Simulation summary

compound	space group	theory	theoretical band gap [eV]	measured
germanium diselenide	#137	HSEsol	1.07	GeSe2 (P21/c): band gap = 2.74 eV (at an unstated temperature)
Pt3 S2 Se4	#156	revTPSS	0.00	-
BaCuSi2	R-3m	HSE	0.00	-
PZT 60/40	#35	r²SCAN	2.60	-
C8H6ClFO3	P21	r2SCAN+rVV10	4.29	-
Ac1 Cl4 Eu1	#15	HSE	0.00	-
Cs4AuBr2Cl	P2/m	HSE	3.95	-
Ba6Sn2NBr	I4/m	HSE	0.50	-